{"formula": "ordered ZnS0.5Se0.5", "sg": "P3m1", "xc": "PET-OMAD-S (machine-learned potential)", "lowest optical phonon at the zone centre (negative if imaginary) [cm⁻¹]": 60.75}
{"formula": "Ge4 Sr1", "sg": "I4/mmm", "xc": "DFT (r2SCAN)", "lowest optical phonon at the zone centre (negative if imaginary) [cm⁻¹]": 73.17}
{"formula": "Nb1 S4 Ti1", "sg": "Cmmm", "xc": "MACE-MPA-0 (machine-learned potential)", "lowest optical phonon at the zone centre (negative if imaginary) [cm⁻¹]": 49.65}
{"formula": "beryllium (Be)", "sg": "P63/mmc", "case": "at 2.5 GPa", "xc": "DFT (PBEsol)", "lowest optical phonon at the zone centre (negative if imaginary) [cm⁻¹]": 476.6, "resistivity from phonons at 300 K (along c) [μΩ cm]": 4.010, "electron-phonon coupling constant λ": 0.161, "experimental value": "Be (P63/mmc) at ambient pressure: resistivity = 3.58 μΩ cm (single crystal, along c, at normal temperature), electron–phonon coupling constant = 0.24 (empirical value)"}
{"formula": "Ga1 Pb1 Y1", "sg": "F-43m", "xc": "DFT-LDA", "lowest optical phonon at the zone centre (negative if imaginary) [cm⁻¹]": 105.1}
{"formula": "lanthanum scandium oxide (LaScO3)", "sg": "P-6m2", "xc": "DFT (PBEsol)", "lowest optical phonon at the zone centre (negative if imaginary) [cm⁻¹]": 109.1, "mean lattice thermal conductivity at 300 K [W/(m K)]": 9.956, "lattice thermal conductivity across the c axis at 300 K [W/(m K)]": 8.901, "lattice thermal conductivity along the c axis at 300 K [W/(m K)]": 12.06, "mean lattice thermal conductivity at 300 K with a single isotope of each element [W/(m K)]": 9.959, "mean electronic relative permittivity": 4.006}
{"formula": "ceria (CeO2)", "sg": "Fm-3m", "case": "at 10 GPa", "xc": "DFT (PBEsol)", "lowest optical phonon at the zone centre (negative if imaginary) [cm⁻¹]": 317.8, "mean lattice thermal conductivity at 300 K [W/(m K)]": 27.97, "mean lattice thermal conductivity at 300 K with a single isotope of each element [W/(m K)]": 28.06, "experimental value": "CeO2 (fluorite, Fm-3m) at ambient pressure: thermal conductivity = 12 W/(m K)"}
{"formula": "2H-germanium carbide", "xc": "DFT (PBEsol)", "lowest optical phonon at the zone centre (negative if imaginary) [cm⁻¹]": 150.0, "mean lattice thermal conductivity at 300 K [W/(m K)]": 249.4, "lattice thermal conductivity across the c axis at 300 K [W/(m K)]": 253.7, "lattice thermal conductivity along the c axis at 300 K [W/(m K)]": 240.8, "mean lattice thermal conductivity at 300 K with a single isotope of each element [W/(m K)]": 844.2}
{"formula": "Mo1 N1 Ti1", "sg": "R3m", "xc": "DFT (PBEsol)", "lowest optical phonon at the zone centre (negative if imaginary) [cm⁻¹]": 202.6}
{"formula": "GeSiO4", "sg": "Cmmm", "case": "on the lattice of HfSiO4", "xc": "DFT (PBE)", "lowest optical phonon at the zone centre (negative if imaginary) [cm⁻¹]": 58.79}
{"formula": "L12 LaPd3", "sg": "Pm-3m", "xc": "DFT (PBE)", "lowest optical phonon at the zone centre (negative if imaginary) [cm⁻¹]": 92.46}
{"formula": "ordered Ga0.5In0.5Sb", "sg": "P3m1", "xc": "DFT (r2SCAN)", "lowest optical phonon at the zone centre (negative if imaginary) [cm⁻¹]": 27.46}
{"formula": "ordered Ta0.5Nb0.5C", "sg": "P-3m1", "xc": "DFT (r2SCAN)", "lowest optical phonon at the zone centre (negative if imaginary) [cm⁻¹]": 93.18, "resistivity from phonons at 300 K (in the basal plane) [μΩ cm]": 40.48, "resistivity from phonons at 300 K (along c) [μΩ cm]": 20.93, "electron-phonon coupling constant λ": 0.633, "electrons' mean free path at 300 K [nm]": 4.005}
{"formula": "strontiofluorite (strontium difluoride)", "case": "at 12 GPa", "xc": "DFT (PBE)", "lowest optical phonon at the zone centre (negative if imaginary) [cm⁻¹]": 285.5}
{"formula": "hcp Zn", "sg": "P63/mmc", "xc": "DFT (PBEsol)", "lowest optical phonon at the zone centre (negative if imaginary) [cm⁻¹]": 81.41}
{"formula": "hexagonal diamond Si", "sg": "P63/mmc", "case": "at 4 GPa", "xc": "DFT (PBEsol)", "lowest optical phonon at the zone centre (negative if imaginary) [cm⁻¹]": 81.92}
{"formula": "Ag1 Zr2", "sg": "I4/mmm", "case": "+1.5% biaxial strain in the (001) plane", "xc": "DFT (r2SCAN)", "lowest optical phonon at the zone centre (negative if imaginary) [cm⁻¹]": 115.4, "resistivity from phonons at 300 K (in the basal plane) [μΩ cm]": 27.17, "resistivity from phonons at 300 K (along c) [μΩ cm]": 24.80, "electron-phonon coupling constant λ": 0.306, "electrons' mean free path at 300 K [nm]": 8.222}
{"formula": "Be1 S1 Te4", "sg": "I-4", "xc": "MACE-MPA-0 (machine-learned potential)", "lowest optical phonon at the zone centre (negative if imaginary) [cm⁻¹]": -66.35}
{"formula": "ordered Sn0.1Ge0.7Si0.2", "sg": "R3m", "xc": "GFN1-xTB (tight binding)", "lowest optical phonon at the zone centre (negative if imaginary) [cm⁻¹]": 30.12}
{"formula": "ordered MoS1.5Te0.5", "sg": "P3m1", "case": "+1.5% uniaxial strain along [0001], other dimensions held", "xc": "PET-OMat-S+D3(BJ) (machine-learned potential)", "lowest optical phonon at the zone centre (negative if imaginary) [cm⁻¹]": 27.43}
{"formula": "Al1 Cu2 Ni1", "sg": "F-43m", "xc": "MACE-MPA-0 (machine-learned potential)", "lowest optical phonon at the zone centre (negative if imaginary) [cm⁻¹]": 154.9}
{"formula": "ordered Hf0.5Zr0.5O2", "sg": "I-4m2", "case": "+1.5% shear strain between [110] and [001]", "xc": "DFT (PBEsol)", "lowest optical phonon at the zone centre (negative if imaginary) [cm⁻¹]": 124.9, "mean electronic relative permittivity": 4.332, "long-wavelength refractive index (mean over directions)": 2.081}
{"formula": "ordered Zr0.5Ti0.5C", "sg": "Pmmn", "xc": "PET-OMat-S (machine-learned potential)", "lowest optical phonon at the zone centre (negative if imaginary) [cm⁻¹]": 186.1}
{"formula": "Al2 Ru1 Ta1", "sg": "I4/mmm", "xc": "DFT (PBEsol)", "lowest optical phonon at the zone centre (negative if imaginary) [cm⁻¹]": 130.2}
{"formula": "TaGeC2", "sg": "R3m", "xc": "PET-OMat-S (machine-learned potential)", "lowest optical phonon at the zone centre (negative if imaginary) [cm⁻¹]": 99.34}
{"formula": "CuAu-ordered GaSb0.5As0.5", "sg": "P-4m2", "case": "+1.6% biaxial strain in the (100) plane, other dimensions held", "xc": "PET-OMat-S (machine-learned potential)", "lowest optical phonon at the zone centre (negative if imaginary) [cm⁻¹]": 66.47}
{"formula": "Ga2Al2N3P", "sg": "P3m1", "xc": "MACE-MPA-0 (machine-learned potential)", "lowest optical phonon at the zone centre (negative if imaginary) [cm⁻¹]": 82.66}
{"formula": "macedonite (lead titanium oxide)", "xc": "DFT (PBEsol)", "lowest optical phonon at the zone centre (negative if imaginary) [cm⁻¹]": 92.66, "mean lattice thermal conductivity at 300 K [W/(m K)]": 4.719, "lattice thermal conductivity across the c axis at 300 K [W/(m K)]": 5.535, "lattice thermal conductivity along the c axis at 300 K [W/(m K)]": 3.087, "mean lattice thermal conductivity at 300 K with a single isotope of each element [W/(m K)]": 4.728, "experimental value": "thermal conductivity = 5.03 W/(m K) (300 K), thermal conductivity = 2 W/(m K) (single crystal)"}
{"formula": "ordered Si0.5Ge0.25Sn0.25", "sg": "Pmm2", "case": "+1.5% biaxial strain in the (001) plane", "xc": "DFT (PBEsol)", "lowest optical phonon at the zone centre (negative if imaginary) [cm⁻¹]": 74.32}
{"formula": "rocksalt hafnium mononitride", "case": "+1% uniaxial strain along [001]", "xc": "DFT (r2SCAN)", "lowest optical phonon at the zone centre (negative if imaginary) [cm⁻¹]": 464.2}
{"formula": "Cd1 K4 Sb2", "sg": "R-3m", "xc": "DFT-LDA", "lowest optical phonon at the zone centre (negative if imaginary) [cm⁻¹]": 24.34}
{"formula": "Au1 Pd1 Sb1 Si1", "sg": "P3m1", "xc": "DFT (PBEsol)", "lowest optical phonon at the zone centre (negative if imaginary) [cm⁻¹]": 52.72}